DFT results

Q: What does r²SCAN+rVV10 give for K4EuP2S8 (space group Ibam)?
A: The Eu local moment is 6.87 Bohr magnetons.

Q: What does DFT-r2SCAN give for Y2Ru3Pd (space group R-3m)?
A: The 4d orbital population per Y atom (occupied states) is 2.0, the Y 4d-band center vs. E_F (occupied states) is -2.48 eV, the 4d orbital population per Ru atom (occupied states) is 7.3, the Ru 4d-band center vs. E_F (occupied states) is -2.56 eV, the 4d orbital population per Pd atom (occupied states) is 9.2 and the Pd 4d-band center vs. E_F (occupied states) is -3.73 eV.

Q: What does r²SCAN+rVV10 give for amorphous Si0.44B0.31C0.2H0.05 (1.994 g/cc) (remark: a learned potential made the glass)?
A: The Young's modulus of elasticity is 112.793 GPa, the mean bond distance is 2.000 Å, the per-atom formation energy is 0.392 eV/atom and the hydrostatic pressure is -4.611 GPa.

Q: What does DFT-PBEsol give for 10H-ZnS (space group P63mc) (+1.5% biaxial strain in the (11-20) plane)?
A: The lowest q = 0 optical phonon frequency ν_opt (minus sign if imaginary) is 27.07 cm⁻¹, the average high-frequency dielectric constant is 6.098 and the long-wavelength refractive index n_∞ averaged over polarisation directions is 2.469.
In the lab, unstrained ZnS (phase not stated) shows an electronic permittivity of 5.13 (square of refractive index). In the lab, unstrained ZnS (sphalerite, F-43m) shows a refractive index of 2.368 (visible).

Task: estimate the r²SCAN with HSE06 band edges result for promethium substituting for calcium in Ca2VO4Cl (space group Pbcm) (Wyckoff site 4c, atomic coordinates 0.12, 0.25, 0) (remark: further charges may be stable).
Answer: zero-phonon line (ZPL) for hole capture at q = 0 3.89 eV, structural relaxation energy after a defect of charge 0 captures a hole 0.76 eV, average phonon energy ⟨ħω⟩ for hole trapping at a defect of charge 0 79 meV and PL peak position for radiative hole capture by the 0 charge state 3.12 eV

Q: What does r²SCAN, against HSE06's band edges give for beryllium at an interstitial site in strontium gallium oxide (Sr5Ga6O14) (space group P2_1/c)?
A: The donor depth below E_c is 0.96 eV and the min(E_T − E_V, E_C − E_T) for the deepest defect level is 0.96 eV.

Q: What does r²SCAN shifted to the HSE06 gap give for Ag2Ga2Se3S (space group C2)?
A: The 589 nm index of refraction with vibration direction approximately normal to (100) is 2.82, the principal index of refraction at λ = 589 nm with vibration direction 6° from c is 2.95 and the RI at 589 nm (along b) is 2.98.

Task: estimate the DFT-r2SCAN result for delafossite CuAlO2 (space group R-3m).
Answer: copper electric field gradient (V_zz) -7.53 ×10²¹ V/m², EFG asymmetry (Cu) 0.00, unsigned quadrupole coupling constant (QCC) of Cu 40.0 MHz, highest zero-field quadrupole resonance frequency of the Cu nuclei 20.0 MHz, aluminum electric field gradient (V_zz) 0.96 ×10²¹ V/m² and EFG asymmetry (Al) 0.00
In the lab, CuAlO2 (R-3m) shows a quadrupole coupling of 56.24 MHz (for Cu, for ⁶³Cu, at 298 K, by nuclear quadrupole resonance).

Task: estimate the DFT-r2SCAN result for hafnium titanium ruthenium nitride (HfTiRuN3) (space group I4mm).
Answer: volume per atom 10 Å³ per atom

Q: What does PET-OMat-S (machine-learned potential) give for D03 triiron aluminide ((111)-plane biaxial strain: +3.6%)?
A: The strain energy is 29.45 meV per atom and the mean in-plane stress (negative in compression) is 10.51 GPa.

Task: estimate the DFT-r2SCAN result for the (0001) surface plane of dihafnium sulfide (space group P6_3/mmc) (outermost layer a half-occupied layer of S, subsurface Hf).
Answer: displacement of surface sulfur atoms away from the middle of the slab -0.16 Å

Task: estimate the DFT-r2SCAN result for the (001) surface plane of nickel chromium sulfide (Ni2CrS4) (space group Imma).
Answer: E_surf 0.7 J/m^2

Q: What does r²SCAN+rVV10 with HSE06 band edges give for a Ge2ON2(100)/silica(101) (I-42d) junction?
A: The valence band discontinuity ΔE_v (positive if higher in Ge2ON2) is 1.17 eV and the conduction band discontinuity ΔE_c (positive if higher in Ge2ON2) is -2.20 eV.

Task: estimate the DFT-r2SCAN result for LaNiRhSbAs (space group P4/nmm).
Answer: lanthanum electric field gradient (V_zz) -4.36 ×10²¹ V/m², EFG asymmetry (La) 0.00, unsigned quadrupole coupling constant (QCC) of La 21.7 MHz, highest zero-field quadrupole resonance frequency of the La nuclei 4.65 MHz, nickel electric field gradient (V_zz) -0.20 ×10²¹ V/m² and EFG asymmetry (Ni) 0.00

Task: estimate the PET-MAD-S 1.6 (machine-learned potential) result for the Pt-Au-Ag compound PtAuAg2 (space group R-3m) (uniaxially strained by -2.4% along [0001]).
Answer: strain energy 4.426 meV per atom and stress along the uniaxial loading direction (positive for tension) -3.524 GPa

Q: What does BLYP give for inverse spinel magnesium ferrite (space group Imma) (remark: in the model cell's axes, which needn't be the real crystal's)?
A: The C11 is 242 GPa, the C12 is 83.5 GPa, the C13 is 103 GPa, the C33 is 219 GPa, the C44 is 88.8 GPa and the C66 is 51.4 GPa.

Q: What does DFT-r2SCAN give for rubidium indium gallium sulfide (Rb2InGaS4) (space group P2/m)?
A: The ⟨d⟩ from the Ga site to its 6 NNs is 2.546 Å.

Task: estimate the DFT-r2SCAN result for Ce2AuP2O (space group P-1).
Answer: net spin moment 0.3 μB/atom

Q: What does DFT-PBEsol give for tetragonal zinc diphosphide ([001], [100] shear strain component = +3%)?
A: The lowest q = 0 optical phonon frequency ν_opt (minus sign if imaginary) is 57.36 cm⁻¹, the average high-frequency dielectric constant is 10.34 and the long-wavelength refractive index n_∞ averaged over polarisation directions is 3.216.
Measurements on unstrained ZnP2 (P41212) find a refractive index of 3.115 (single crystal, at 632.8 nm, along c, 293 K).

Task: estimate the DFT-r2SCAN result for Cu2CoGa (space group P4/mmm).
Answer: net spin moment 0.4 μB/atom

Q: What does r²SCAN+rVV10 give for C28H22N8O6 (space group P-1)?
A: The 2p orbital population per N atom (occupied states) is 3.5 and the N 2p-band center vs. VBM (occupied states) is -3.48 eV.

Task: estimate the DFT-HSE06 result for YTeBr (space group Pmmn).
Answer: calculated minimum direct energy gap 2.13 eV, calculated band gap with SOC 1.85 eV and calculated smallest direct gap including spin–orbit coupling (SOC) 1.98 eV

Q: What does DFT-r2SCAN give for the (100) surface plane of PZT 75/25 (space group I4mm) (outermost layer Pb4O4, subsurface Zr3TiO8, from the bulk band edges)?
A: The surface IP is 5.3 eV.

Task: estimate the r²SCAN with spin–orbit coupling result for barium strontium calcium telluride (Ba3SrCa2Te6) (space group C2/m).
Answer: Seebeck coefficient S of the undoped material at 900 K -284 uV/K

Task: estimate the r²SCAN+rVV10 result for C2/m CuAl(001) on P4/mmm TiAlN2(001) [rock salt (100)], fit 2.
Answer: separation work 2.16 J/m^2, minimum interfacial distance 1.97 Å and contact potential difference Φ(CuAl) − Φ(TiAlN2) 2.83 eV

Q: What does r²SCAN with HSE06 band edges give for a tin-on-barium antisite in barium tin oxide (Ba4Sn3O10) (space group I4/mmm) (crystallographic site 4e at (0, 0, 0.3), synthesis conditions most favoring the defect) (remark: further charges may be stable)?
A: The formation energy (charge +2, Fermi level at VBM) is -2.37 eV and the formation energy (charge 0, Fermi level at VBM) is 1.73 eV.

Q: What does r²SCAN+U give for cobalt fluoride (Co2F5) (space group Cc)?
A: The antiferromagnetic ordering temperature is 46 K, the magnetic transition temperature (MFA) is 98 K and the Weiss temperature θ_W is -134 K.

Q: What does r²SCAN+rVV10 give for C2H6Se2 (space group Fdd2)?
A: The volume per atom is 12 Å³ per atom.

Task: estimate the DFT-r2SCAN result for amorphous Co60Fe22Ta18 (remark: a learned potential made the glass).
Answer: mass per unit volume 10.790 g cm⁻³, average atomic coordination 12.505, mean bond distance 2.604 Å and per-atom formation energy 0.054 eV/atom

Q: What does G0W0 with spin-orbit coupling give for thallium scandium selenide (TlScSe2) (space group R-3m)?
A: The calculated band gap is 1.3 eV.

Q: What does DFT-r2SCAN give for a neutral arsenic vacancy (site 5 of 8) in indium gallium aluminum arsenide (InGa5Al2As8) (space group R3m) (supercell size: 48 atoms)?
A: The maximum local spin moment is 0.148 Bohr magnetons.

Task: estimate the MACE-MPA-0 (machine-learned potential) result for molybdenum palladium germanide (MoPdGe) (space group P-62m) (remark: doubtful: it relaxed to a cell whose proportions differ from the given one's by over 8%).
Answer: lowest q = 0 optical phonon frequency ν_opt (minus sign if imaginary) 63.31 cm⁻¹